DFT results

* MAX-phase Ti2AlN: r2SCAN+D3 isotropic shear modulus 135 GPa, isotropic Young's modulus 322 GPa, isotropic Poisson's ratio 0.191, elastic constant C11 351 GPa, elastic constant C12 74.8 GPa, elastic constant C13 97.5 GPa [observed: shear modulus = 120 GPa (speed of sound), Young's modulus = 277 GPa (211 MAX phase), Poisson's ratio = 0.238 (ultrasonic pulse echo)]
* orthorhombic GdFeO3: BEEF-vdW isotropic shear modulus 68.9 GPa, isotropic Young's modulus 180 GPa, isotropic Poisson's ratio 0.308, elastic constant C11 242 GPa, elastic constant C12 124 GPa, elastic constant C13 114 GPa
* orthorhombic perovskite ScAlO3: rev-vdW-DF2 isotropic shear modulus 123 GPa, isotropic Young's modulus 310 GPa, isotropic Poisson's ratio 0.259, elastic constant C11 436 GPa, elastic constant C12 150 GPa, elastic constant C13 133 GPa [observed: shear modulus = 140 GPa (perovskite, isotropic aggregate)]
* perovskite KTaO3: PBE+D3 isotropic shear modulus 127 GPa, isotropic Young's modulus 312 GPa, isotropic Poisson's ratio 0.233, elastic constant C11 436 GPa, elastic constant C12 74.6 GPa, elastic constant C13 74.6 GPa [observed: shear modulus = 124 GPa, Young's modulus = 316 GPa, Poisson's ratio = 0.27, C11 = 434.4 GPa (cubic perovskite, single crystal, Brillouin scattering), C12 = 103 GPa (cubic, single crystal, 298 K)]
* Ti2GaN (space group P63/mmc): PBE+D3 isotropic shear modulus 121 GPa, isotropic Young's modulus 293 GPa, isotropic Poisson's ratio 0.217, elastic constant C11 326 GPa, elastic constant C12 86.1 GPa, elastic constant C13 106 GPa
* rutile MgF2 (space group P4_2/mnm): vdW-DF-cx isotropic shear modulus 50.3 GPa, isotropic Young's modulus 128 GPa, isotropic Poisson's ratio 0.270, elastic constant C11 127 GPa, elastic constant C12 82.7 GPa, elastic constant C13 56.9 GPa [observed: shear modulus = 54.66 GPa (tetragonal), Young's modulus = 138 GPa (298 K), Poisson's ratio = 0.27, C11 = 138 GPa (single crystal), C12 = 89.5 GPa (sellaite, single crystal), C13 = 61.5 GPa (tetragonal, single crystal, 298 K)]
* Li2GeO3 (space group Cmc2_1): r2SCAN0 isotropic shear modulus 47.6 GPa, isotropic Young's modulus 119 GPa, isotropic Poisson's ratio 0.249, elastic constant C11 142 GPa, elastic constant C12 48.1 GPa, elastic constant C13 50.8 GPa
* Mn5Si3-type Ti5Si3: BEEF-vdW isotropic shear modulus 96.4 GPa, isotropic Young's modulus 236 GPa, isotropic Poisson's ratio 0.224, elastic constant C11 287 GPa, elastic constant C12 112 GPa, elastic constant C13 54.0 GPa [observed: shear modulus = 96 GPa (single crystal, Hill average of elastic constants measured by resonance), Young's modulus = 235 GPa (polycrystal, nanoindentation at 50 mN), Poisson's ratio = 0.22 (hexagonal D88 (Mn5Si3 type), single crystal, derived from measured single-crystal elastic constants), C11 = 285 GPa (hexagonal Ti5Si3, 298 K), C12 = 106 GPa (single crystal, rectangular parallelepiped resonance), C13 = 53 GPa]
* IrAs3 (space group Im-3): BEEF-vdW isotropic shear modulus 81.1 GPa, isotropic Young's modulus 198 GPa, isotropic Poisson's ratio 0.221, elastic constant C11 235 GPa, elastic constant C12 60.2 GPa, elastic constant C13 60.2 GPa
* wurtzite CuH: HSE06+D3 isotropic shear modulus 42.3 GPa, isotropic Young's modulus 114 GPa, isotropic Poisson's ratio 0.346, elastic constant C11 178 GPa, elastic constant C12 97.8 GPa, elastic constant C13 93.3 GPa
* CrAs (space group Pnma): r2SCAN+rVV10 isotropic shear modulus 69.2 GPa, isotropic Young's modulus 171 GPa, isotropic Poisson's ratio 0.234, elastic constant C11 187 GPa, elastic constant C12 73.8 GPa, elastic constant C13 73.2 GPa
* antifluorite Be2C: optB86b-vdW isotropic shear modulus 233 GPa, isotropic Young's modulus 506 GPa, isotropic Poisson's ratio 0.0844, elastic constant C11 575 GPa, elastic constant C12 16.7 GPa, elastic constant C13 16.7 GPa [observed: Young's modulus = 314.4 GPa (CaF2 type), Poisson's ratio = 0.1 (ceramic, 298 K, hot pressed, 92% dense, 90-96% pure)]